Calculated properties

orthorhombic LaMn2PN [Cmcm, no. 63]
functional: r²SCAN + SOC
magnetic anisotropy constant: 0.28 MJ/m³
magnetic anisotropy energy: 0.067 meV per magnetic atom

triclinic Fe3Ga2Si3 [P-1, no. 2]
functional: r²SCAN
elastic constant (C44): 122 GPa
elastic constant (C55): 128 GPa
elastic constant (C66): 124 GPa
elastic constant (C14): 1.9 GPa
elastic constant (C15): 7.8 GPa
elastic constant (C16): 3.3 GPa

tetragonal Fe2CoPd9 [P4/mmm, no. 123], Ni substitutional on Co, substitution level 1/4
functional: vdW-DF2
remark: doubtful: it includes the strain energy of another functional's geometry
substitution energy: -0.06 eV

tetragonal La15In4Al [P4/mmm, no. 123]
functional: r²SCAN
elastic constant (C11): 59.7 GPa
elastic constant (C12): 24.8 GPa
elastic constant (C13): 25.3 GPa
elastic constant (C33): 60.4 GPa
elastic constant (C44): 25.4 GPa
elastic constant (C66): 25.3 GPa

Zr2InN MAX phase
functional: r²SCAN with the coupling to phonons
Sommerfeld coefficient γ in r2SCAN, with any correction for spin-orbit coupling: 5.49 mJ/(mol K²)

monoclinic TaNb2W3Al2 [C2, no. 5]
functional: PBEsol
calculated band gap: 0.00 eV

tetragonal Ni2CuB2 [P4/mbm, no. 127]
functional: r²SCAN
permittivity at 633 nm (ε1): 0.72
permittivity at 633 nm (ε2): 14

orthorhombic GeAsSe [Pnna, no. 52]
functional: PET-MAD-S 1.6+D3(BJ) (machine-learned potential)
volume: 25.7 Å³ per atom
measured: volume 24.94 Å³/atom (diffraction)

tetragonal Fr2MoOBr5 [I4mm, no. 107]
functional: PBEsol
elastic constant C33: 16.79 GPa
elastic constant C44: 6.93 GPa
largest spin moment on one atom: 0.434 μB
Poisson's ratio (Hill average): 0.271
longitudinal speed of sound in a polycrystal: 1.838 km/s
transverse speed of sound in a polycrystal: 1.031 km/s

SmN [Fm-3m]
functional: r²SCAN
lattice thermal conductivity in its best direction at 300 K by the Boltzmann equation in r2SCAN: 11.13 W/(m K)
rise in the lattice thermal conductivity in r2SCAN at 300 K with one isotope of each element: 2.67 %

monoclinic HfO2 [P21/c], Mg on Hf's site next to N on O's site
functional: HSE06
remark: Mg_Hf–N_O(+3) has rearranged away from the named sites
net spin moment (charge +3): 0 μB

Mg(HSeO3)2 [P21/c], at 300 K
functional: r²SCAN
cubic forces at classical thermal displacements percent of harmonic: 17
four phonon percent of heat carrying phonons scattering: 22
tunnelling percent of conductivity: 12

β-nickel monoaluminide
functional: vdW-DF-C09
density of states within about 0.4 eV of the Fermi level: 0.440 states/eV per atom

tetragonal SrPdPtSi2 [I-4m2, no. 119]
functional: r²SCAN
absorption of a small sphere in water (400 to 700 nm): 32 μm²/μm³
absorption of a small sphere in water (700 to 1350 nm): 5.9 μm²/μm³

beta-silicon nitride, pair made of a Si antisite on the N site and an interstitial O atom
functional: PBE0
remark: Si_N–O_i(+3) can rearrange into a lower defect; the host may rearrange around Si_N–O_i(+3); Si_N–O_i(+1) can rearrange into a lower defect; the host may rearrange around Si_N–O_i(+1); Si_N–O_i can rearrange into a lower defect
transition level above valence band (+3/+1): 1.42 eV

Ru4Al3Ga [Im-3m]
functional: LDA
longitudinal speed of sound in a polycrystal: 6.630 km/s
transverse speed of sound in a polycrystal: 3.611 km/s
elastic Debye temperature: 510.6 K

BaPdAu2 [R-3m]
functional: r²SCAN
nearest neighbours (Pd–Au): 2.74 Å
nearest neighbours (Ba–Au): 3.22 Å

monoclinic CoIn2NpO8 [C2/m, no. 12]
functional: r²SCAN+U
net magnetic moment: 0.00 μB per atom

P63mc BeO (11-20)/R-3m KErTe2 (10-14)
functional: r²SCAN+rVV10 with HSE06 band edges
remark: 4f levels left out
valence offset (film less substrate): -4.17 eV
conduction offset (film less substrate): 3.77 eV

orthorhombic Mg2Ag7ZnSb2 [Cmmm, no. 65]
functional: r²SCAN
colour CIELAB (L*): 80
colour CIELAB (a*): 2
colour CIELAB (b*): 5
colour CIELAB (C*): 5

monoclinic CaSn5Se6 [C2/m, no. 12]
functional: r²SCAN+rVV10
gap slope with pressure: -64.0 meV/GPa
calculated gap slope with log volume: 3.47 eV
calculated least direct gap slope with log volume: 3.47 eV
hydrostatic bulk modulus: 54.2 GPa

orthorhombic Ca3Al11 [Immm, no. 71]
functional: r²SCAN
permittivity at 633 nm (ε1): -3.1
permittivity at 633 nm (ε2): 30

Fm-3m ZrO2(110) on I41/a CaWO4(001)
functional: r²SCAN+rVV10 with HSE06 band edges
valence offset (film less substrate): 1.38 eV
conduction offset (film less substrate): 0.792 eV

tetragonal SrCaFeO4 [I4mm, no. 107]
functional: r²SCAN+U
interband ε2 (0.5 eV): 3.6
interband ε2 (0.75 eV): 2.4
interband ε2 (1 eV): 1.9
interband ε2 (1.25 eV): 1.1
interband ε2 (1.5 eV): 0.97
interband ε2 (2 eV): 1.2

davidlloydite (Zn3(AsO4)2·4H2O), absolute temperature 300 K
functional: r²SCAN
cubic forces at classical thermal displacements percent of harmonic: 19

tetragonal Al2GeS [I-42d, no. 122]
functional: HSE06 + SOC
undoped Seebeck coefficient (900 K): -538 μV/K

monoclinic Tl4VF7 [C2/m, no. 12]
functional: r²SCAN+U
electrons per atom (filled shells, Tl 6s): 1.8
band centre from the valence band top (filled shells, Tl 6s): -3.86 eV
electrons per atom (filled shells, Tl 6p): 0.5
band centre from the valence band top (filled shells, Tl 6p): -4.30 eV
electrons per atom (filled shells, V 3d): 2.9
band centre from the valence band top (filled shells, V 3d): -2.30 eV

EuIrCuZn [R3m]
functional: PBEsol+U
volume: 20.1 Å³ per atom

triclinic Ti4Ta2Nb5 [P-1, no. 2], (001)-oriented surface
functional: r²SCAN
surface energy: 2.17 J/m²

beta-TaON [P21/c]
functional: HSE06
calculated band gap: 3.17 eV
measured: band gap 2.4 eV (powder, metal-loaded photocatalyst)

tetragonal YInO2S [P4mm, no. 99]
functional: r²SCAN
mean electron effective mass: 0.27 electron masses

monoclinic Zr2CuSb [P21/m, no. 11]
functional: r²SCAN
states at the Fermi level: 0.71 per eV per atom